{"formula": "rhombohedral TlCrS₂", "sg": "R3̄m", "measured": "TlCrS2 (R3m): volume = 19.80 Å³/atom (diffraction)", "xc": "DFT-PBE", "volume [Å3/atom]": 21}
{"formula": "tetragonal SmZn₂Al₂", "sg": "I4/mmm", "xc": "DFT-PBE", "volume [Å3/atom]": 19}
{"formula": "monoclinic Cu(OH)Cl", "sg": "P2₁", "xc": "r²SCAN+rVV10", "calculated smallest direct band-gap energy E_g,dir [eV]": 1.04}
{"formula": "Ag2AuI3", "sg": "C2", "xc": "DFT (r2SCAN)", "volume [Å3/atom]": 35}
{"formula": "tetragonal EuTa₂O₆", "sg": "P4/mmm", "xc": "DFT-PBE", "mass per unit volume [g/cm^3]": 8.06, "formation energy with respect to competing phases [meV/atom]": -24, "atomization energy per atom [eV per atom]": 7.10, "D(E_F) [per eV per atom]": 0.41}
{"formula": "HfSe₂", "case": "2D form, double layer, interlayer rotation 180°, Se at the Hf top site", "xc": "DFT-PBE", "remark": "doubtful", "ionization potential (IP) [eV]": 5.5}
{"formula": "YHgBr3", "sg": "P-3", "case": "gap: HSE06, wavelength: 589, thickness: 500", "xc": "r²SCAN+rVV10", "calculated Kane energy E_P of the lowest direct interband transition [eV]": 0.04}
{"formula": "monoclinic Lu₂Cr₄Al₃C₃", "sg": "C2/m", "xc": "DFT (r2SCAN)", "magnetic moment per atom [Bohr magnetons per atom]": 0.0}
{"formula": "tetragonal K₃NbO₂(O₂)₂", "sg": "P4̄2m", "xc": "DFT (r2SCAN)", "mass per unit volume [g/cm^3]": 2.98, "atomization energy per atom [eV per atom]": 4.46}
{"formula": "trigonal ScInN₂", "sg": "P3m1", "case": "+1.2% biaxial strain parallel to (0001)", "xc": "DFT-PBEsol", "single-crystal elastic constant C33 [GPa]": 125.9, "single-crystal elastic constant C44 [GPa]": 54.75, "E_strain [meV/atom]": 2.439, "average in-plane stress (tensile positive) [GPa]": 2.231, "isotropic Poisson ratio (VRH)": 0.342, "isotropic aggregate V_P [km s⁻¹]": 5.983}
{"formula": "tetragonal CaFeO₂", "sg": "P4̄m2", "xc": "r²SCAN+rVV10, averaged at 300 K", "average effective mass of holes [m₀]": 1.79}
{"formula": "LiScBr2", "sg": "P63/mmc", "xc": "DFT (r2SCAN)", "volume [Å3/atom]": 21}
{"formula": "rhombohedral Cs₂TlBiCl₆", "sg": "R3̄", "xc": "hybrid DFT (HSE06)", "calculated band gap [eV]": 3.1}
{"formula": "K2Cd(N3)4", "sg": "I-42m", "xc": "DFT (r2SCAN)", "volume [Å3/atom]": 30}
{"formula": "monoclinic Mn₂O₃", "sg": "C2/c", "measured": "Mn2O3 (phase not stated): formation enthalpy = -959 kJ/mol (298 K)", "xc": "r²SCAN+U", "enthalpy of formation [eV per atom]": -2.0}
{"formula": "orthorhombic Li₃Cu₂Be", "sg": "Pmm2", "xc": "DFT (r2SCAN)", "volume [Å3/atom]": 13}
{"formula": "zinc-blende InP", "sg": "F-43m", "case": "(110) surface, 10.4 Å film", "measured": "surface energy = 0.86 J/m² ((110) face, fracture surface energy)", "xc": "PBE+D3(BJ)", "surface energy σ [J/m²]": 0.8}
{"formula": "monoclinic LuNbO₄", "sg": "P2/c", "measured": "LuNbO4 (C2/c): static permittivity = 17.4 (ceramic, microwave frequency (GHz))", "xc": "DFT (r2SCAN)", "static ε_r": 18}
{"formula": "cubic Mn₃Be", "sg": "Pm3̄n", "xc": "DFT (r2SCAN)", "mass per unit volume [g/cm^3]": 6.02, "atomization energy per atom [eV per atom]": 3.31, "D(E_F) [per eV per atom]": 0.582}
{"formula": "TlMnFeS3", "sg": "Ama2", "xc": "DFT (r2SCAN)", "volume [Å3/atom]": 24}
{"formula": "tetragonal Na₂Ge", "sg": "P4/nmm", "xc": "DFT-PBE", "mass per unit volume [g/cm^3]": 2.51, "formation energy with respect to competing phases [meV/atom]": 241, "atomization energy per atom [eV per atom]": 1.83, "D(E_F) [per eV per atom]": 0.74}
{"formula": "ThCr2Si2-type BaRh₂As₂", "xc": "DFT-PBEsol", "mass per unit volume [g/cm^3]": 7.93, "D(E_F) [per eV per atom]": 0.63}
{"formula": "diamond (C)", "case": "-2% biaxial strain parallel to (001)", "xc": "PBE+D3(BJ)", "E_strain [meV/atom]": 16.63, "average in-plane stress (tensile positive) [GPa]": -24.39}
{"formula": "hexagonal PrMnCo₄", "sg": "P6̄m2", "case": "transition: Curie", "xc": "r²SCAN linear response, Monte Carlo", "T_C (linear response) [K]": 1484}